First-principles data

| formula | space group | method | remark | result | experiment |
|---|---|---|---|---|---|
| triclinic C$_{22}$H$_{29}$BO$_4$ | P1, triclinic | HSE06 hybrid DFT | - | calculated direct band gap 4.04 eV; calculated E$_g$ (with SOC) 4.04 eV | - |
| C11H8Br3O7Re | P-1 | r2SCAN+rVV10 | - | calculated direct band gap 2.06 eV; calculated E$_g$ (with SOC) 2.02 eV | - |
| COF2 | P-421m | HSE06 hybrid DFT | - | calculated direct band gap 8.81 eV | - |
| Pb3Sb8S15 | C2/c | r2SCAN+rVV10 | - | calculated direct band gap 1.86 eV | band gap 1.63 eV (powder, diffuse reflectance absorption edge) |
| Cu2CmBS4 | P3121 | HSE06 hybrid DFT | - | calculated direct band gap 2.19 eV | - |
| orthorhombic Tl$_2$Li$_2$GeTe$_4$ | Ibam, orthorhombic | HSEsol | - | calculated direct band gap 1.28 eV; ρ 6.10 g/cc | - |
| monoclinic MgCu$_2$SiTe$_4$ | Pc, monoclinic | HSE06 hybrid DFT | - | calculated direct band gap 1.58 eV | - |
| monoclinic ZnCdCsCl$_5$ | C2/c, monoclinic | HSE06 hybrid DFT | - | calculated direct band gap 4.82 eV; calculated E$_g$ (with SOC) 4.74 eV | - |
| monoclinic SmNaK$_2$Cl$_6$ | P2$_1$/c, monoclinic | HSE06 hybrid DFT | 4f levels left out | calculated direct band gap 6.72 eV | - |
| tetragonal GaInN$_2$ | I-42d, tetragonal | HSE06 hybrid DFT | - | calculated direct band gap 1.53 eV | In0.5Ga0.5N (alloy, wurtzite, P63mc): band gap 1.75 eV (film, 295 K, optical absorption) |
| orthorhombic RbAsBr4 | Cmcm, orthorhombic | HSE06 hybrid DFT | - | calculated direct band gap 1.11 eV; calculated E$_g$ (with SOC) 1.01 eV | - |
| zeta-Nb$_2$O$_5$ | - | HSE06 hybrid DFT | - | calculated direct band gap 4.22 eV; calculated E$_g$ (with SOC) 4.07 eV | Nb2O5 (U3O8 type): band gap 3.3 eV; Nb2O5 (orthorhombic, Pbam): band gap 3.5 eV |